compound, space group, system, observed, theory, remark, electronic heat capacity coefficient γ [mJ/(mol K²)]
WMo2Co2, "I4mm, no. 107", -, -, PBEsol+DMFT, -, 20.855
CuBrCl, P2/m, -, -, PBEsol+DMFT, -, 3.921
Hf3Ti5C4S2O2, "Pm, no. 6", lattice parameters set to Hf3Zr5C4S2O2 values, -, PBEsol+DMFT, -, 14.02
Hf2ZrTiN4, "P4mm, no. 99", -, -, PBEsol+DMFT, -, 7.080
A15 Cr3Ge, -, -, -, PBEsol+DMFT, -, 9.320
Sc4CoAg3, "P4/mmm, no. 123", uniaxial strain ∥ [001]: +3.6%, -, PBEsol+DMFT, -, 18.320
Hf3FeIr2, "P4/mmm, no. 123", +1.2% isotropic strain within the (001) plane, -, PBEsol+DMFT, -, 28.464
Fe2CoMn3, "P2/m, no. 10", -1% isotropic strain within the (010) plane, -, PBEsol+DMFT, -, 38.340
Ni2Pt, "P-3m1, no. 164", -, -, PBEsol+DMFT, -, 42.51
Au2TiAl, "Fm-3m, no. 225", -, -, PBEsol+DMFT, -, 5.792
ZrVGe, "I4/mmm, no. 139", -, -, PBEsol+DMFT, -, 5.112
ZrNbFeCo3, "R3m, no. 160", -, -, PBEsol+DMFT, -, 36.528
Zr4VB3N2, "R-3m, no. 166", lattice parameters set to Zr4VC3N2 values, -, PBEsol+DMFT, -, 5.91
RuCoNi2, "Imm2, no. 44", -, -, PBEsol+DMFT, -, 30.536
Ni2PdS4, Cmmm, -, -, PBEsol+DMFT, -, 11.732
Sr2NiO3Cl, "P4/nmm, no. 129", "(100) slab, 5.7 Å thick film", -, PBEsol+DMFT, -, 32.998
alpha-Ti3C2Al, -, -, "Sommerfeld coefficient = 4.5 mJ/(mol K²) (MAX phase, low-temperature heat capacity)", PBEsol+DMFT, -, 4.584
V2IrTe6, "C2/m, no. 12", "(010) slab, 4.0 Å thick film", -, PBEsol+DMFT, -, 80.820
LuNi2Sb, "P6_3/mmc, no. 194", -, -, PBEsol+DMFT, -, 11.384
WVTe4, "P-6m2, no. 187", -, -, PBEsol+DMFT, -, 19.128
MnFe3, I4/mmm, -, -, PBEsol+DMFT, -, 30.880
rutile-type RuO2, -, -, "Sommerfeld coefficient = 5.13 mJ/(mol K²) (from 1.1 to 10 K, from the heat capacity, on a single crystal)", PBEsol+DMFT, -, 14.559
Sc2MoGa3, "R-3m, no. 166", -, -, PBEsol+DMFT, -, 13.608
Cr3PtN, "Pm-3m, no. 221", -, -, PBEsol+DMFT, not the ground state, 35.890
Pt3Ni2Au, "P4/mmm, no. 123", under 7.5 GPa, -, PBEsol+DMFT, -, 36.888
Ti2CSi, "P6_3/mmc, no. 194", -, -, PBEsol+DMFT, -, 4.824
Hf3VS8, "R-3m, no. 166", -, -, PBEsol+DMFT, -, 34.78
MgScRu, "P-62m, no. 189", -, -, PBEsol+DMFT, -, 3.081
CrB4, Pnnm, -, -, PBEsol+DMFT, -, 1.285
Fe2CoNiGe8, "Immm, no. 71", -, -, PBEsol+DMFT, -, 27.61
CoNi7B4, "Amm2, no. 38", -, -, PBEsol+DMFT, -, 27.58
ZrNi4Zn, "F-43m, no. 216", -, -, PBEsol+DMFT, -, 10.668